DFT results

| crystal | space group | system | theory | remark | result | observed |
|---|---|---|---|---|---|---|
| K3Na2Hf3Ti4Te14 | P-3m1 | double counting: fixed, bands: r2scan, kelvin: 600 | r2SCAN+DMFT at 600 K with a fixed double counting | - | magnetic ions' share of the states at the poorer edge of the gap by DMFT, taken as 0 if there is no gap or a wide band sets it 0.00 % | - |
| InMnYS3 | Cmcm, #63 | - | r2SCAN | - | distance to the next valence band of its spin 0.26 eV | - |
| α-W2La2O9 | - | O self-interstitial (O_i) | r2SCAN with HSE06 band edges | - | transition level above valence band (+3/+2) 0.80 eV; transition level below conduction band (+3/+2) 3.69 eV; transition level above valence band (+2/+1) 1.16 eV; transition level below conduction band (+2/+1) 3.33 eV; transition level above valence band (+1/0) 1.37 eV; transition level below conduction band (+1/0) 3.12 eV | - |
| Mn4BaO8 | I4/m, #87 | - | HSE06 | - | theoretical band gap 0.0 eV | - |
| Mg3Se2S | Cc, #9 | 300 K | r2SCAN+rVV10 | - | frequency below which heat is carried in 100 nm grains (50%) 62 cm-1; frequency below which heat is carried in 100 nm grains (90%) 125 cm-1 | - |
| Cs2Rb3InCl6 | C2/m | - | r2SCAN+rVV10 | - | mean Bader charge (Cs) 0.85 e; mean Bader charge (Rb) 0.85 e; mean Bader charge (In) 0.78 e; mean Bader charge (Cl) -0.84 e | - |
| Co3Ru3W2 | P-6m2, #187 | - | HISS | - | density of states within about 0.4 eV of the Fermi level 0.394 states/eV per atom | - |
| TaRb2CsTe4 | I-42m, #121 | - | r2SCAN | without LO-TO splitting | highest zone-center phonon 211 cm⁻¹ | - |
| B33 NiZr (010) | - | nonmagnetic calculation | r2SCAN | - | surface energy 1.6 J/m² | - |
| IrSr2TlO6 | P-1, #2 | - | r2SCAN | - | bulk modulus 130 GPa | - |
| Nb4TaBa2O9 | P4/mmm, #123 | - | r2SCAN | - | mean Bader charge (Ba) 1.59 e; mean Bader charge (Ta) 2.81 e; mean Bader charge (Nb) 1.51 e; mean Bader charge (O) -1.34 e | - |
| Nb3VRu2 | Pm | - | PBEsol | - | volume 15 Å³ per atom | - |
| kesterite ZnAg2SiSe4 | - | Mn substitutional on Zn (Mn_Zn) | r2SCAN with HSE06 band edges | - | unpaired electrons (charge 0) 5 | - |
| ZnTe/HgxZn1−xTe (x = 0.1875) heterojunction, coherently strained to (001)-oriented ZnTe | - | - | HSE06 + SOC | - | electron barrier from the first layer into the second -0.393 eV; hole barrier from the first layer into the second -0.149 eV; theoretical first layer's gap 1.989 eV; theoretical second layer's gap 1.446 eV | - |
| Zn2La2Ge | C2/m, #12 | - | r2SCAN | - | states at the Fermi level 0.28 per eV per atom | - |
| cubic BAs | F-43m, #216 | [110]–[001] shear strain: +1.8% | HSE06 | - | theoretical smallest direct gap 3.892 eV | unstrained BAs (zinc blende, F-43m): smallest direct gap = 4.12 eV (300 K, spectroscopic ellipsometry) |